Within r²SCAN, rhombohedral Au₃Pt₃Hf₂ (space group R32, rhombohedral) is found to have a mean imaginary part of the interband dielectric function from 800 to 2500 nm of 26.
Within r²SCAN, SrTa2O6 (space group P-31m) is found to have a computed SOC-corrected minimum direct gap of 4.92 eV. In experiments on SrTa2O6 (orthorhombic, Pnma), the band gap is 4.4 eV.
Within r²SCAN, orthorhombic InAuCa (space group Pnma, orthorhombic) is found to have a Ca 3d partial density of states at the Fermi level per eV per Ca atom of 0.31, an Au 5d partial density of states at the Fermi level per eV per Au atom of 0.061, an In 5s partial density of states at the Fermi level per eV per In atom of 0.040 and an In 5p partial density of states at the Fermi level per eV per In atom of 0.55.
Within PET-MAD-S 1.6 (machine-learned potential), cubic KNaTe (space group F4̄3m, cubic) is found to have a frequency of the lowest Γ-point optical mode (negative values denote imaginary frequencies) of 107.6 cm-1.
Within r²SCAN+rVV10, cubic SmRh(100) on monoclinic HfO₂(101̄) is found to have a shortest film–substrate distance of 2.22 Å and an interfacial dipole shift of 0.78 eV.
Within r²SCAN, trigonal Zn₄MgO₅ (space group P3m1, trigonal) is found to have a computed min. direct gap of 1.46 eV. Measurements on Zn0.8Mg0.2O (alloy, Fm-3m) find a smallest direct gap of 4.73 eV (film, abstract says band gap).
Within r²SCAN, hexagonal CuMg₂Ba₂P₃ (space group P6₃/mmc, hexagonal) (at 300 K) is found to have a κL along a in a single 100 nm grain of 2.6 W/m-K, an intragrain lattice thermal conductivity along b for a grain size of 100 nm of 2.6 W/m-K and an intragrain lattice thermal conductivity along c for a grain size of 100 nm of 1.2 W/m-K.
The (110) facet of tetragonal Al₄Pd₅Ta (space group P4/mmm, tetragonal) (6.3 Å film) was studied in PET-OMat-S (machine-learned potential), where its γ_surf equals 1.30 J/m^2.
tetragonal ZnCa₃ON₂ (space group P4/mmm, tetragonal) (at 300 K) was studied in r²SCAN, where its κ_lat equals 9.3 W/m-K, its κL (isotopically pure) equals 9.7 W/m-K, its κL at 100 nm grain size equals 6.1 W/m-K, its lattice component of thermal diffusivity equals 4.1 mm²/s, its volumetric heat capacity at constant volume equals 2.26 MJ/(m³ K) and its heat-capacity-weighted anharmonic phonon linewidth as a percentage of frequency equals 1.7.
Within r²SCAN, KAg3Zn2 (space group Cmcm) is found to have a shear modulus of 19 GPa and a Young's modulus of elasticity of 50 GPa.
Within r²SCAN+D3(BJ), rhombohedral SnS₂ (stannic sulfide) (space group R3̄m, rhombohedral) (at 2 GPa) is found to have a cell volume per atom of 21.7 Å3/atom.
tetragonal SnGaInCdP₄ (space group I4̄, tetragonal) (temperature: 300) was studied in r²SCAN+rVV10, where its lattice contribution to the c-axis thermal conductivity at 300 K from Boltzmann transport theory at the r2SCAN level equals 23.46 W/m-K.
non-crystalline Ge₄₉Te₂₄Se₂₇ was studied in r²SCAN with HSE06's shift (remark: a learned potential made the glass), where its n(1550 nm) equals 4.164.
orthorhombic Au₂Ti₅Si₂ (space group Cmce, orthorhombic) was studied in r²SCAN, where its Ti 3d partial density of states at the Fermi level per eV per Ti atom equals 1.19, its Au 5d partial density of states at the Fermi level per eV per Au atom equals 0.15 and its Si 3p partial density of states at the Fermi level per eV per Si atom equals 0.049.
Within HSE, hexagonal Al₂CuIr (space group P6̄m2, hexagonal) is found to have a computed VBM–CBM gap of 0.00 eV.
Within HSE06 with spin–orbit coupling, free holes in rhombohedral Sn₂Rb₂O₃ (space group R3̄m, rhombohedral) is found to have a Seebeck coefficient α for a doping density of 1e+18/cm³ at 900 K of 472 uV/K, a Seebeck coefficient α for a doping density of 1e+19/cm³ at 900 K of 278 uV/K and a Seebeck coefficient α for a doping density of 1e+20/cm³ at 900 K of 116 uV/K.